{"formula": "antiperovskite Sr3NSb", "sg": "Pm-3m", "case": "+2.4% biaxial strain in the (111) plane, other dimensions held", "xc": "mBJ", "calculated band gap [eV]": 0.83, "expt.": "unstrained Sr3NSb (Pm-3m): band gap = 1.15 eV (powder, diffuse reflectance)"}
{"formula": "NH3Br", "sg": "Cm", "xc": "HSE06", "calculated least direct gap [eV]": 4.81}
{"formula": "HfMoC", "sg": "R3m", "xc": "r2SCAN", "energy of formation [eV per atom]": -0.44}
{"formula": "9R-BaGeO₃", "sg": "R-3m", "xc": "r2SCAN", "energy of formation [eV per atom]": -2.41}
{"formula": "Ti", "sg": "P6/mmm", "xc": "PBE", "mean Fermi velocity [10⁵ m/s]": 2.347}
{"formula": "B2 RuAl", "sg": "Pm-3m", "case": "-3% biaxial strain in (001), no Poisson relaxation", "xc": "PBEsol", "resistivity times mean free path, ρλ (in the basal plane) [10⁻¹⁶ Ω m²]": 5.246, "resistivity times mean free path, ρλ (along c) [10⁻¹⁶ Ω m²]": 5.444, "energy relative to the unstrained cell [meV/atom]": 40.15, "mean in-plane stress, positive in tension [GPa]": -17.55}
{"formula": "InAl₂NAs₂", "sg": "I-4m2", "xc": "PET-OMat-S (machine-learned potential)", "lowest optical phonon at the zone centre (negative if imaginary) [cm⁻¹]": 56.84}
{"formula": "BiCd₂O₂(AsO₄)", "sg": "Cmc2₁", "xc": "r2SCAN", "net moment [μB per atom]": 0.00}